With PET-OMAD-S (machine-learned potential), we obtain for hexagonal close-packed Mg a S at 298.15 K of 31.44 J/(mol K). When it is measured, the standard entropy is 32.51 J/(mol K) (298 K).

Calculations on BeTe (F-43m, No. 216) with DFT-PBEsol yield an orientation-averaged linear thermal expansion coefficient αL(300 K) of 7.290 ×10⁻⁶ K⁻¹, a mode-averaged Grüneisen parameter at room temperature of 0.856, a heat capacity Cp at room temperature of 41.28 J/(mol K) and a S at 298.15 K of 52.86 J/(mol K). In the lab, it shows a linear thermal expansion coefficient of 7.66 10⁻⁶/K (300 K, handbook value).

Calculations on F₄MgNa₂ (Pbam, No. 55) with r2SCAN+rVV10, harmonic yield an upper edge divided by lower edge of the lowest-frequency gap in the r2SCAN phonon spectrum (set to 1 without a gap) of 1, a zero-point vibrational energy (ZPVE) from the r2SCAN meta-GGA of 51.4 meV per atom and a r2SCAN vibrational entropy at 298 K of 154.0 J/(mol K).

Calculations on CsCl-type IrGa (Pm-3m) with DFT-PBEsol yield an orientation-averaged linear thermal expansion coefficient αL(300 K) of 9.590 ×10⁻⁶ K⁻¹, a mode-averaged Grüneisen parameter at room temperature of 2.478, a heat capacity Cp at room temperature of 48.46 J/(mol K) and a S at 298.15 K of 69.80 J/(mol K).

Calculations on HfTiRe2 (Fm-3m) with PET-OMAD, quasi-harmonic to first order, at constant pressure (on a structure that the potential relaxed and DFT didn't) yield a Cp at room temperature (MLIP) of 95.2 J/(mol K).

Calculations on MgS (P6₃mc, No. 186) with PET-OMAD-S (machine-learned potential) yield a lowest zone-center optical phonon frequency (negative if imaginary) of 57.66 cm-1, an orientation-averaged linear thermal expansion coefficient αL(300 K) of 3.630 ×10⁻⁶ K⁻¹, a mode-averaged Grüneisen parameter at room temperature of 0.373, a heat capacity Cp at room temperature of 44.10 J/(mol K) and a S at 298.15 K of 53.26 J/(mol K). In experiments on MgS (Fm-3m), the heat capacity is 45.6 J/(mol K) (298 K). In experiments on MgS (cubic, Fm-3m), the linear thermal expansion coefficient is 14.6 10⁻⁶/K and the standard entropy is 50.3 J/(mol K) (298 K).

With DFT-PBEsol, we obtain for hcp Ag (P63/mmc) (started as hcp) a lowest zone-center optical phonon frequency (negative if imaginary) of 72.69 cm-1, an orientation-averaged linear thermal expansion coefficient αL(300 K) of 17.14 ×10⁻⁶ K⁻¹, a basal-plane linear expansion coefficient α⊥ at room temperature of 17.79 ×10⁻⁶ K⁻¹, a linear thermal expansivity along c at room temperature of 15.84 ×10⁻⁶ K⁻¹, a mode-averaged Grüneisen parameter at room temperature of 2.466 and a heat capacity Cp at room temperature of 25.39 J/(mol K). When Ag (Fm-3m) is measured, the linear thermal expansion coefficient is 19 10⁻⁶/K (298 K), the linear thermal expansion coefficient is 19.6 10⁻⁶/K (298 to 373 K), the Grüneisen parameter is 2.38 and the heat capacity is 25.3 J/(mol K) (bulk). When Ag (cubic, Fm-3m) is measured, the linear thermal expansion coefficient is 20 10⁻⁶/K (298 K).

Calculations on AsCa₂I (R-3m, No. 166) with PET-OMAD-S (machine-learned potential) yield an orientation-averaged linear thermal expansion coefficient αL(300 K) of 24.10 ×10⁻⁶ K⁻¹, a mode-averaged Grüneisen parameter at room temperature of 1.604, a heat capacity Cp at room temperature of 99.40 J/(mol K) and a S at 298.15 K of 161.72 J/(mol K).

With DFT-PBEsol, we obtain for ordered Cd₀.₂₅Hg₀.₇₅S (Cm, No. 8) an orientation-averaged linear thermal expansion coefficient αL(300 K) of 1.962 ×10⁻⁶ K⁻¹, a mode-averaged Grüneisen parameter at room temperature of 0.231, a heat capacity Cp at room temperature of 46.82 J/(mol K) and a S at 298.15 K of 84.18 J/(mol K).

With DFT-PBEsol, we obtain for ordered Al₀.₇₅Ga₀.₂₅P (P-43m, No. 215) an orientation-averaged linear thermal expansion coefficient αL(300 K) of 3.362 ×10⁻⁶ K⁻¹, a mode-averaged Grüneisen parameter at room temperature of 0.512, a heat capacity Cp at room temperature of 41.92 J/(mol K) and a S at 298.15 K of 45.04 J/(mol K).

With r2SCAN, harmonic, we obtain for Cl₄Cs₂SeZr (P4mm, No. 99) an upper edge divided by lower edge of the lowest-frequency gap in the r2SCAN phonon spectrum (set to 1 without a gap) of 1, a zero-point vibrational energy (ZPVE) from the r2SCAN meta-GGA of 22.6 meV per atom and a r2SCAN vibrational entropy at 298 K of 363.2 J/(mol K).

Calculations on Al₁₁Mo (P-31m, No. 162) with a learned potential, quasi-harmonic to first order, at constant pressure, on a structure that the potential relaxed and DFT didn't yield a Cp at room temperature (MLIP) of 280 J/(mol K).

Calculations on CsO₄SrTa (P4/nmm, No. 129) with a learned potential, harmonic, on a structure that the potential relaxed and DFT didn't yield an upper edge divided by lower edge of the lowest-frequency gap in the phonon spectrum computed with a machine-learning force field (1 without a gap) of 1.08, an EZP (ML potential) of 53.2 meV per atom and a vibrational contribution to the entropy at T = 298 K (ML potential) of 186.2 J/(mol K).

Calculations on AgCl₂Na (P4/mmm, No. 123) with DFT-PBEsol yield an orientation-averaged linear thermal expansion coefficient αL(300 K) of 35.14 ×10⁻⁶ K⁻¹, a mode-averaged Grüneisen parameter at room temperature of 2.250, a heat capacity Cp at room temperature of 103.16 J/(mol K) and a S at 298.15 K of 166.64 J/(mol K).

With r2SCAN, harmonic, we obtain for C₂LuO₆Tl (C2/c, No. 15) an upper edge divided by lower edge of the lowest-frequency gap in the r2SCAN phonon spectrum (set to 1 without a gap) of 1.78, a zero-point vibrational energy (ZPVE) from the r2SCAN meta-GGA of 95.5 meV per atom and a r2SCAN vibrational entropy at 298 K of 231 J/(mol K).

Calculations on ferroelectric LiTaO3 (R3c) with PET-OMAD-S (machine-learned potential) yield a lowest zone-center optical phonon frequency (negative if imaginary) of 140.8 cm-1, an orientation-averaged linear thermal expansion coefficient αL(300 K) of 10.93 ×10⁻⁶ K⁻¹, a mode-averaged Grüneisen parameter at room temperature of 1.343, a heat capacity Cp at room temperature of 96.65 J/(mol K) and a S at 298.15 K of 92.30 J/(mol K). Experiment gives LiTaO3 (R3c) a linear thermal expansion coefficient of 16.1 10⁻⁶/K (single crystal, along a, 298 K, linear term of polynomial fit, 25 C reference, X-ray diffraction), a heat capacity of 102 J/(mol K) (single crystal) and a standard entropy of 90 J/(mol K) (hexagonal, 298 K).

Calculations on CGaNbZr (P-6m2, No. 187) with PBEsol, harmonic, at constant volume yield a constant-volume heat capacity at 298 K (PBEsol, harmonic approximation) of 82.4 J/(mol K).

Calculations on AsGeScZr (Cmcm, No. 63) with PET-OMAD, quasi-harmonic to first order, at constant pressure (on a structure that the potential relaxed and DFT didn't) yield a Cp at room temperature (MLIP) of 94.8 J/(mol K).

With a learned potential, harmonic, on a structure that the potential relaxed and DFT didn't, we obtain for Ir₂Ni (Cmcm, No. 63) (element: Ni) an upper edge divided by lower edge of the lowest-frequency gap in the phonon spectrum computed with a machine-learning force field (1 without a gap) of 1, an EZP (ML potential) of 31.1 meV per atom, a vibrational contribution to the entropy at T = 298 K (ML potential) of 96.9 J/(mol K), an average vibrational frequency of Ni from a machine-learning potential of 207 cm-1 and an rms displacement of Ni along one axis at 298 K from a machine-learned potential of 0.062 Å.

With DFT-PBEsol, we obtain for AuPt₃ (Pm-3m, No. 221) an orientation-averaged linear thermal expansion coefficient αL(300 K) of 9.146 ×10⁻⁶ K⁻¹, a mode-averaged Grüneisen parameter at room temperature of 2.643, a heat capacity Cp at room temperature of 101.92 J/(mol K) and a S at 298.15 K of 166.28 J/(mol K).

Calculations on lonsdaleite Si with DFT-PBE yield a lowest zone-center optical phonon frequency (negative if imaginary) of 102.1 cm-1, a basal-plane linear expansion coefficient α⊥ at room temperature of 2.388 ×10⁻⁶ K⁻¹, a linear thermal expansivity along c at room temperature of 2.823 ×10⁻⁶ K⁻¹, a mode-averaged Grüneisen parameter at room temperature of 0.412, a heat capacity Cp at room temperature of 20.10 J/(mol K) and a S at 298.15 K of 19.70 J/(mol K). Experimentally, Si (Fd-3m) has a Grüneisen parameter of 0.46 (thermal Grüneisen parameter), a heat capacity of 20 J/(mol K) (at STP) and a standard entropy of 18.8 J/(mol K) (298.15 K, evaluated compilation). Experimentally, Si (cubic, Fd-3m) has a linear thermal expansion coefficient of 2.56 10⁻⁶/K (300 K). Experimentally, Si (diamond, Fd-3m) has a linear thermal expansion coefficient of 2.59 10⁻⁶/K (300 K).

Calculations on Cu₃La₃Sb₄ (I-43d, No. 220) with a learned potential, quasi-harmonic to first order, at constant pressure, on a structure that the potential relaxed and DFT didn't yield a Cp at room temperature (MLIP) of 246 J/(mol K).

Calculations on Li₃NaO₈S₂ (P-3, No. 147) with PBEsol, harmonic yield a top-to-bottom frequency ratio of the lowest-lying gap in the PBEsol phonon spectrum (1 when there is no gap) of 1.17, a harmonic ZPVE at the GGA-PBEsol level of 85.0 meV per atom and a vibrational contribution to the entropy at T = 298 K from DFT-PBEsol of 270 J/(mol K).

Calculations on Ni₄Sn₄Ti₃Zr (P-43m, No. 215) with DFT-PBEsol yield an orientation-averaged linear thermal expansion coefficient αL(300 K) of 8.441 ×10⁻⁶ K⁻¹, a mode-averaged Grüneisen parameter at room temperature of 1.562, a heat capacity Cp at room temperature of 280.8 J/(mol K) and a S at 298.15 K of 353.4 J/(mol K).